Crystal, Space group, System, Method, Result, measured
CaTa4O11, P6322, -, r2SCAN meta-GGA, static dielectric constant κ 37.6, "static permittivity 52.3 (along c, LCR meter)"
CuI, P3m1, "sheet, 4 layers", PBE+D3(BJ), cleaving energy 0.34 J/m², -
Ge2HBr·2H2O, Cm, -, r²SCAN+rVV10, formation energy per atom -0.68 eV/atom, -
CaNiAl4, Cmcm, -, r2SCAN meta-GGA, "line resistivity at 8 nm linewidth and 300 K (square cross-section, r2SCAN) 17.8 μΩ cm", -